P [P42/mnm] was studied in rev-vdW-DF2 (remark: doubtful), where its V/N equals 17.8 Å³ per atom. As measured, P (Cmce) has a volume of 19.03 Å³/atom (293 K, diffraction).
Within r²SCAN, Mg₂ZnAl₉ [P4/mmm, no. 123] is found to have a V/N of 16.8 Å³ per atom.
Within r²SCAN, Nb₆RhAu [Pm3̄, no. 200] is found to have a V/N of 17.4 Å³ per atom.
Within PET-OMat-S (machine-learned potential), Y2CoRu3P4 [C222] (+1% biaxial strain in the (001) plane) is found to have a V/N of 15.5 Å³ per atom.
SiO₂ [P2₁2₁2₁, no. 19] (biaxial ε_∥ = +0.5%, (001) plane) was studied in Tersoff (force field), where its V/N equals 15.4 Å³ per atom. Measurements on unstrained SiO2 (P212121) find a volume of 15.57 Å³/atom (diffraction).
Within DFT-LDA, Y₂CuSi [Amm2, no. 38] is found to have a V/N of 20.8 Å³ per atom.
Within DFT-LDA, ScInAlN₃ [P3̄m1, no. 164] is found to have a V/N of 10.4 Å³ per atom.
Gd₂Rh₂Cd [Immm, no. 71] was studied in r²SCAN, where its V/N equals 21.4 Å³ per atom.
Ni₃Au₂Sn₂ [R3̄m, no. 166] was studied in r²SCAN, where its V/N equals 15.7 Å³ per atom.
βII-Li₃VO₄ was studied in r²SCAN, where its V/N equals 10.5 Å³ per atom. As measured, Li3VO4 (Pmn21) has a volume of 10.65 Å³/atom (diffraction).
Ag₃InGa₂Se₆ [C2/m, no. 12] was studied in PET-OMAD-S (machine-learned potential), where its V/N equals 20.3 Å³ per atom.
Within r²SCAN+D3(BJ), TiSnPtS₆ [R3, no. 146] (biaxial ε_∥ = -1.2%, (0001) plane) is found to have a V/N of 20.5 Å³ per atom.
Within r²SCAN, CeIr₃ [R3̄m, no. 166] (uniaxial strain ∥ [112̄0]: +0.8%) is found to have a V/N of 17.9 Å³ per atom. In experiments on unstrained CeIr3 (R-3m), the volume is 17.65 Å³/atom (diffraction).
Within r²SCAN, K₅Au₄Cd₄ [I4/m, no. 87] is found to have a V/N of 30.1 Å³ per atom.
MgZn₂O₃ [I4/mmm, no. 139] was studied in GGA-PBEsol, where its V/N equals 9.6 Å³ per atom.
MnIr₂ [Cmmm, no. 65] (uniaxial strain ∥ [010]: +1.2%) was studied in r²SCAN, where its V/N equals 14.0 Å³ per atom.